Simulation summary

[r²SCAN] PdIn6Ge2 (space group No. 189): colour CIELAB (L*) = 91, colour CIELAB (a*) = -1, colour CIELAB (b*) = 0.00, colour CIELAB (C*) = 1
[r²SCAN] NaZn4Sb3 (space group No. 194): mean Bader basin volume (Na) = 10.3 Å³, mean Bader basin volume (Zn) = 18.1 Å³, mean Bader basin volume (Sb) = 38.6 Å³
[r²SCAN] NbWMo14 (space group No. 123): mean Bader basin volume (Nb) = 14.1 Å³, mean Bader basin volume (W) = 17.1 Å³, mean Bader basin volume (Mo) = 15.8 Å³
[PET-OMATPES (a learned potential that was trained on r²SCAN), at its own relaxed structure and not DFT's] UO2 (space group Fm-3m): volume = 13 Å³ per atom [expt.: volume 13.63 Å³/atom (diffraction)]
[r²SCAN+rVV10] Cs2BeTe2 (space group No. 72): mean on site force constant (Cs) = 28 N/m, mean on site force constant (Be) = 72 N/m, mean on site force constant (Te) = 72 N/m
[Boltzmann equation in r²SCAN] SrMg2(PO4)2 (space group P-3): share of the lattice thermal conductivity that is tunnelling between modes at 300 K by the Boltzmann equation in r2SCAN = 20.12 %, ratio of the best direction's lattice thermal conductivity to the worst's at 300 K by the Boltzmann equation in r2SCAN = 1.12, lattice thermal conductivity in its worst direction at 300 K by the Boltzmann equation in r2SCAN = 1.74 W/(m K), mean width of the phonons, as a share of their frequency, at 300 K by the Boltzmann equation in r2SCAN = 4.00 %, mean lattice thermal conductivity in r2SCAN at 300 K = 1.9 W/(m K)
[r²SCAN] La3AlVS7 (space group No. 173): energy above hull = 0.0 meV/atom, cohesive energy = 5.51 eV/atom, density = 4.33 g/cm³
[r²SCAN+rVV10] ordered Rb0.5K0.5LiSe (space group No. 99): hole mass (in the ab plane) = 0.94 m_e, hole mass (along c) = 12 m_e
[HSE06+BSE] Sr2CuO2Br (space group R-3m): binding energy of the lowest direct exciton = 1.528 eV, energy of the lowest bright exciton = 2.826 eV
[HSE] PtCuAl (space group No. 216): calculated band gap = 0.0 eV
[PET-MAD-S 1.6+D3(BJ) (machine-learned potential)] C23H25NO4 (space group No. 2), at a pressure of 2 GPa: lowest optical phonon at the zone centre (negative if imaginary) = 50.17 cm⁻¹
[r²SCAN] Nb4MoMn (space group No. 123): colour CIELAB (L*) = 83, colour CIELAB (a*) = 0.00, colour CIELAB (b*) = 2, colour CIELAB (C*) = 2